Measured properties

| composition | volume of the conventional unit cell [Å³], measured |
|---|---|
| C5H3O2N2Cl (P21/c, 52 atoms per cell, 293 K, diffraction) | 631.5 |
| Na4Rb6Tl13 (Im-3, Z = 2, X-ray diffraction) | 1587 |
| Rb6C60 (bcc, Im-3, Z = 2) | 1540 |
| Cu2CoSiS4 (stannite, I-42m, 16 atoms per cell, 300 K) | 286.8 |